DFT results

Compound & Space group & Case & Theory & Remark & Result & measured \\
\hline
YGaN2 & P-4m2 & - & PBEsol & - & lowest optical phonon at the zone centre (negative if imaginary) 161.3 cm⁻¹; mean electronic relative permittivity 7.203; mean lattice thermal conductivity at 300 K 20.37 W/(m K); lattice thermal conductivity across the c axis at 300 K 24.74 W/(m K); lattice thermal conductivity along the c axis at 300 K 11.63 W/(m K); mean lattice thermal conductivity at 300 K with a single isotope of each element 20.56 W/(m K) & - \\
rhombohedral ordered AlP$_{0.5}$As$_{0.25}$Sb$_{0.25}$ & R3m, no. 160 & - & PET-MAD-S 1.6 (machine-learned potential) & - & lowest optical phonon at the zone centre (negative if imaginary) 54.12 cm⁻¹ & - \\
tetragonal NbCo$_2$Al & P4/mmm, no. 123 & - & PBEsol & - & lowest optical phonon at the zone centre (negative if imaginary) 168.0 cm⁻¹; resistivity from phonons at 300 K (in the basal plane) 20.02 μΩ cm; resistivity from phonons at 300 K (along c) 14.49 μΩ cm; electron-phonon coupling constant λ 0.636; electrons' mean free path at 300 K 7.092 nm & - \\
fluorite-type CoSi2 & Fm-3m & - & PBEsol & - & lowest optical phonon at the zone centre (negative if imaginary) 340.2 cm⁻¹; electron-phonon coupling constant λ 0.377; electrons' mean free path at 300 K 10.82 nm & - \\
tetragonal ordered Sc$_{0.5}$Al$_{0.5}$N & P$\bar{4}$m2, no. 115 & - & PBE & - & lowest optical phonon at the zone centre (negative if imaginary) 269.9 cm⁻¹ & - \\
tetragonal TaRuAl$_2$ & I$\bar{4}$m2, no. 119 & - & PBEsol & - & lowest optical phonon at the zone centre (negative if imaginary) 123.9 cm⁻¹ & - \\
B2 RuAl & - & +3% shear strain between [110] and [001] & PET-OMat-S (machine-learned potential) & - & lowest optical phonon at the zone centre (negative if imaginary) 284.8 cm⁻¹ & - \\
rhombohedral CuScO$_2$ & R$\bar{3}$m, no. 166 & - & PBEsol & - & lowest optical phonon at the zone centre (negative if imaginary) -118.2 cm⁻¹ & - \\
2H-WSSe & - & +2% biaxial strain in the (0001) plane, other dimensions held & PBE+D3(BJ) & - & lowest optical phonon at the zone centre (negative if imaginary) 25.35 cm⁻¹; mean electronic relative permittivity 12.51; long-wavelength refractive index (mean over directions) 3.537 & - \\
orthorhombic NaNO$_2$ & Imm2, no. 44 & +1% biaxial strain in the (010) plane & PBEsol & - & lowest optical phonon at the zone centre (negative if imaginary) 126.6 cm⁻¹ & - \\
Rb3Sb & Fm-3m & on the lattice of K3Sb & PBEsol & - & lowest optical phonon at the zone centre (negative if imaginary) 59.62 cm⁻¹; birefringence (extraordinary less ordinary index) 0.000 & - \\
wurtzite BP & P6$_3$mc, no. 186 & at 3 GPa & PBEsol & - & lowest optical phonon at the zone centre (negative if imaginary) 208.4 cm⁻¹; mean lattice thermal conductivity at 300 K 487.0 W/(m K); lattice thermal conductivity across the c axis at 300 K 522.6 W/(m K); lattice thermal conductivity along the c axis at 300 K 415.7 W/(m K); mean lattice thermal conductivity at 300 K with a single isotope of each element 536.0 W/(m K) & BP (F-43m) at ambient pressure: thermal conductivity = 350 W/(m K) (300 K); BP (zincblende, F-43m) at ambient pressure: thermal conductivity = 4.6 W/(cm K) \\
tetragonal ordered Al$_{0.75}$In$_{0.25}$ & I4/mmm, no. 139 & +1% biaxial strain in the (001) plane & PBEsol & doubtful: the k-mesh, or the interpolation on it, may be too coarse & lowest optical phonon at the zone centre (negative if imaginary) 130.7 cm⁻¹ & - \\
trigonal ScAlAs$_2$ & P3m1, no. 156 & - & LDA & - & lowest optical phonon at the zone centre (negative if imaginary) 48.38 cm⁻¹ & - \\
trigonal ordered PbS$_{0.5}$Se$_{0.5}$ & P3m1, no. 156 & - & PET-OMat-S (machine-learned potential) & - & lowest optical phonon at the zone centre (negative if imaginary) 36.77 cm⁻¹ & - \\
rhombohedral HfSiC$_2$ & R3m, no. 160 & - & PBEsol & - & lowest optical phonon at the zone centre (negative if imaginary) 124.6 cm⁻¹ & - \\
Zn2SSe & P3m1 & +1.6% biaxial strain in the (0001) plane, other dimensions held & Stillinger-Weber (force field) & - & lowest optical phonon at the zone centre (negative if imaginary) 97.67 cm⁻¹ & - \\
NbSiC2 & R3m & - & PBEsol & - & lowest optical phonon at the zone centre (negative if imaginary) 137.1 cm⁻¹ & - \\
hexagonal AuCd & P6$_3$/mmc, no. 194 & - & RPBE & - & lowest optical phonon at the zone centre (negative if imaginary) 78.70 cm⁻¹ & - \\
hexagonal HfWAlC & P$\bar{6}$m2, no. 187 & - & PBEsol & - & lowest optical phonon at the zone centre (negative if imaginary) 58.20 cm⁻¹; resistivity from phonons at 300 K (in the basal plane) 51.46 μΩ cm; resistivity from phonons at 300 K (along c) 98.19 μΩ cm; electron-phonon coupling constant λ 0.803; electrons' mean free path at 300 K 2.541 nm & - \\
beta-Sn & I4$_1$/amd, no. 141 & at 1.5 GPa & PET-MAD-S 1.6 (machine-learned potential) & - & lowest optical phonon at the zone centre (negative if imaginary) 40.46 cm⁻¹ & - \\
hexagonal Ti$_2$InB & P6$_3$/mmc, no. 194 & - & PBEsol & - & lowest optical phonon at the zone centre (negative if imaginary) 62.87 cm⁻¹; resistivity from phonons at 300 K (in the basal plane) 16.05 μΩ cm; resistivity from phonons at 300 K (along c) 76.59 μΩ cm; electron-phonon coupling constant λ 0.339; electrons' mean free path at 300 K 5.897 nm & - \\
hexagonal La2O3 & P-3m1 & - & PBEsol & - & lowest optical phonon at the zone centre (negative if imaginary) 104.0 cm⁻¹; mean lattice thermal conductivity at 300 K 4.101 W/(m K); lattice thermal conductivity across the c axis at 300 K 4.148 W/(m K); lattice thermal conductivity along the c axis at 300 K 4.006 W/(m K); mean lattice thermal conductivity at 300 K with a single isotope of each element 4.102 W/(m K) & - \\
rhombohedral NaP$_3$ & R$\bar{3}$m, no. 166 & - & PBEsol & - & lowest optical phonon at the zone centre (negative if imaginary) 63.29 cm⁻¹ & - \\
tetragonal IrCuAl$_2$ & P4/mmm, no. 123 & - & PBEsol & - & lowest optical phonon at the zone centre (negative if imaginary) 120.9 cm⁻¹; resistivity from phonons at 300 K (in the basal plane) 12.31 μΩ cm; resistivity from phonons at 300 K (along c) 10.45 μΩ cm; electrons' mean free path at 300 K 17.06 nm & - \\
L12 YPt$_3$ & Pm$\bar{3}$m, no. 221 & -1% biaxial strain in the (001) plane & PET-OMAD-S (machine-learned potential) & - & lowest optical phonon at the zone centre (negative if imaginary) 121.5 cm⁻¹ & - \\
TiRu3Nb2 & P-3m1 & - & PBEsol & - & lowest optical phonon at the zone centre (negative if imaginary) 72.32 cm⁻¹ & - \\
PdCu2Sn & P-6m2 & - & PET-OMat-S (machine-learned potential) & - & lowest optical phonon at the zone centre (negative if imaginary) 82.73 cm⁻¹ & - \\
TaSiC2 & P-4m2 & - & PET-OMAD-S (machine-learned potential) & - & lowest optical phonon at the zone centre (negative if imaginary) 214.0 cm⁻¹ & - \\
Ru2FeSi & Fm-3m & - & PBEsol & - & lowest optical phonon at the zone centre (negative if imaginary) 225.6 cm⁻¹ & - \\
rhombohedral KLaS$_2$ & R$\bar{3}$m, no. 166 & - & PBEsol & - & lowest optical phonon at the zone centre (negative if imaginary) 95.59 cm⁻¹; mean lattice thermal conductivity at 300 K 3.655 W/(m K); lattice thermal conductivity across the c axis at 300 K 4.552 W/(m K); lattice thermal conductivity along the c axis at 300 K 1.863 W/(m K); mean lattice thermal conductivity at 300 K with a single isotope of each element 3.674 W/(m K) & - \\